ordered Sn0.75Ge0.25Te [Cm] by r2SCAN+rVV10 -> atomic volume 30.8 Å^3/atom
Hf3Pd4Ge2Si2 [Immm] by r2SCAN meta-GGA -> real dielectric function ε_1(633 nm) 6.0, ε_2 at 633 nm 20
LiInO2 [I41/amd] by r2SCAN meta-GGA -> computed band gap 2.56 eV [observed: band gap = 4.0 eV (tetragonal, powder, UV-vis diffuse reflectance)]
SnVO4 [C2/m] by HSE06 hybrid DFT -> computed band gap 2.19 eV
hafnium orthosilicate [I41/amd], complex of a La atom occupying a Hf lattice site and a Ti atom occupying a Hf lattice site by HSE06 hybrid DFT (remark: shallow levels aren't counted) -> highest charge state in which the defect is stable 2 e, lowest stable charge state q_min -3 e
LaNiCuGa [R3m] by r2SCAN meta-GGA -> real dielectric function ε_1(633 nm) -5.5, ε_2 at 633 nm 15
strontium metavanadate [C2/m] by r2SCAN meta-GGA -> bulk modulus B_0 26 GPa
Te2SeO7(010) surface [Pmn21], terminated by O over Se, 2 O and O by r2SCAN+rVV10 -> out-of-plane displacement of outer oxygen atoms (positive away from the slab centre) -0.16 Å
KBOC [R3m] by r2SCAN meta-GGA -> maximum longitudinal piezoelectric stress coefficient 0.31 C/m², maximum longitudinal piezoelectric strain coefficient 8.5 pC/N, maximum shear piezoelectric response d_shear 9.4 pC/N, hydrostatic d coefficient magnitude 3.4 pC/N, largest longitudinal open-circuit electric field per unit uniaxial stress 173 mV m/N, square of the maximum thickness-mode electromechanical coupling factor 3.3 %
TiCoCu [I4mm], +1.6% equibiaxial strain in (001) by DFT (PBEsol) -> computed band gap 0.00 eV
Ir5Pt [P4/mmm] by r2SCAN meta-GGA -> atomic volume 14.4 Å^3/atom
Zr3Ta [Pmmn] by r2SCAN meta-GGA (remark: metallic, and in good metals electrons carry most of the heat) -> Pugh's ductility index (B/G) 2.76, longitudinal sound velocity 4.33 km s⁻¹, shear-wave speed c_s 2.14 km s⁻¹, average sound velocity 2.40 km s⁻¹, θ_Debye 256 K, minimal lattice thermal conductivity (k_min) 0.61 W/mK
aluminium vanadate [P2/c], under 3 GPa pressure by r2SCAN meta-GGA -> wavenumber of the lowest-lying optical phonon at the Brillouin zone centre (negative if imaginary) 136.0 1/cm, average electronic part of the relative permittivity 6.267, long-wavelength index of refraction (isotropic average) 2.503
Bi7Ta3O18 [P1] by r2SCAN meta-GGA -> single-crystal elastic constant C24 0.5 GPa, single-crystal elastic constant C25 19.4 GPa, single-crystal elastic constant C26 -1.3 GPa, single-crystal elastic constant C34 4.4 GPa, single-crystal elastic constant C35 30.7 GPa, single-crystal elastic constant C36 0.0 GPa
magnesia, complex of a B atom occupying a Mg lattice site and a H interstitial by r2SCAN meta-GGA -> (2+/0) defect level above the top of the valence band 2.46 eV
Bi2CuPtO6 [P21/c] by r2SCAN+U -> n(Pt 5d) per atom summed over filled states 7.6, DOS-weighted average of E − E_VBM over occupied Pt 5d states -3.92 eV, n(O 2p) per atom summed over filled states 5.0, DOS-weighted average of E − E_VBM over occupied O 2p states -3.62 eV